First-principles data

HfNb3 (space group Cmcm) was studied in r2SCAN, where its plasma frequency equals 5.10 eV, its rms Fermi velocity equals 3.90 ×10⁵ m/s, its resistivity times mean free path equals 8.20 ×10⁻¹⁶ Ω m², its lowest plasma frequency equals 4.84 eV, its highest plasma frequency equals 5.27 eV and its resistivity times mean free path along best axis equals 7.65 ×10⁻¹⁶ Ω m². ordered Ga1.5Al0.5O3 (space group R-3) was studied in r2SCAN, where its energy above hull equals 21 meV/atom, its cohesive energy equals 5.29 eV/atom and its density equals 5.90 g/cm³. Within r2SCAN+rVV10, Fm-3m Pt(111) on R-3 SbI3(0001) (remark: this method failed a lab check: work of separation) is found to have a work of separation of 0.80 J/m². rock-salt AgCl (space group Fm-3m) was studied in PBEsol, where its bulk modulus equals 57 GPa. When it is measured, the bulk modulus is 44 GPa. Within r2SCAN, Ba8PtAu2In (space group P2/m) is found to have a resistivity times mean free path along worst axis of 50.6 ×10⁻¹⁶ Ω m² and a spin polarisation of current of -16 %. LaIr2Al2 (space group I4/mmm) was studied in r2SCAN, where its states at Fermi level with spin-orbit coupling equals 0.49 per eV per atom and its cohesive energy with spin-orbit coupling equals 5.65 eV/atom. Within r2SCAN, NbIrAuZn (space group P4mm) is found to have a mean Bader charge (Nb) of 1.24 e, a mean Bader charge (Ir) of -1.01 e, a mean Bader charge (Au) of -0.75 e and a mean Bader charge (Zn) of 0.53 e. CaTaN2 (space group I41/amd) was studied in LDA (remark: doubtful: it includes the strain energy of another functional's geometry), where its formation energy equals -1.7 eV/atom. When CaTaN2 (R-3m) is measured, the formation enthalpy is -643.7 kJ/mol (powder, high-temperature oxide melt drop solution calorimetry). Within HSE06, 6H-perovskite Ba3ZrIr2O9 is found to have a calculated least direct gap of 1.43 eV, a calculated band gap with spin-orbit coupling of 1.18 eV and a calculated least direct gap with spin-orbit coupling of 1.50 eV. Within r2SCAN, VMoP (space group Pnma) is found to have a permittivity at 633 nm (ε1) of -5.6 and a permittivity at 633 nm (ε2) of 32. SrCuGa2Al (space group I-4m2) was studied in r2SCAN, where its formation energy equals -0.4 eV/atom. Within r2SCAN, Rb3NaIr2O8 (space group C2/m) is found to have a mean spins with what they induce (Ir) of 0.96 μB.